Computed values

PET-OMat-S (machine-learned potential) predicts that Sc2InN3 (space group I4/mmm) (-0.75% biaxial strain in the (001) plane) has an average lattice thermal conductivity at 300 K of 14.35 W/(m K), a lattice thermal conductivity κ⊥ (normal to c) at 300 K of 16.76 W/(m K) and an isotropic average of the lattice thermal conductivity tensor at 300 K in the absence of isotopic disorder of 14.36 W/(m K).
HSE06 predicts that orthorhombic aluminium vanadate (space group Cmm2) has a theoretical E_gap of 3.00 eV.
r²SCAN predicts that tetragonal CsAgH2 (space group I4/mcm) has an average volume per atom of 23.2 Å3/atom.
PBEsol, Reuss's bound at 300 K gives PrW4C4 (space group I4/m) a Reuss lower bound on the bulk modulus at T = 300 K from GGA-PBEsol of 228 GPa.
PBEsol predicts that half-Heusler YAuPb has an average volume per atom of 25.5 Å3/atom. In the lab, it shows a volume of 25.39 Å³/atom (diffraction).
PBEsol predicts that antifluorite Na2S (space group Fm-3m) (+1% biaxial strain in the (001) plane) has a ρ_calc of 1.864 g/cm³, a mean nearest-neighbor separation of 2.826 Å, a min. S–1NN distance of 2.826 Å, a d_max from S to its first coordination shell of 2.826 Å and a strain perpendicular to the (001) plane of -0.590 %. In experiments on unstrained Na2S (fluorite, Fm-3m), the density is 1.86 g/cm³ (pycnometric).
r²SCAN gives triclinic Na2SbAsTe4 (space group P1) an average volume per atom of 31.6 Å3/atom.
PET-OMat-S+D3(BJ) (machine-learned potential) predicts that a freestanding sheet of monoclinic ordered HfSe1.5S0.5 (space group Cm) (thickness of 2 layers) has an energy of cleavage of 0.43 J m⁻².
PBE predicts that orthorhombic Rb2PtSe2 (space group Immm) has a net spin moment of 0.00 Bohr magnetons per atom.
PET-OMAD-S (machine-learned potential) predicts that cubic CaAuP (space group F-43m) (remark: doubtful: the cell is unstable against strain in DFT) has an elastic stiffness c11 of 94.45 GPa, an elastic stiffness c12 of 65.66 GPa and an elastic stiffness c44 of -24.34 GPa.
PBEsol gives tetragonal Fe4Ni5Ge3 (space group I-4m2) a net spin moment of 0.86 Bohr magnetons per atom.
r2SCAN+rVV10 predicts that rhombohedral PbBiReO7 (space group R-3) has an average volume per atom of 16.5 Å3/atom.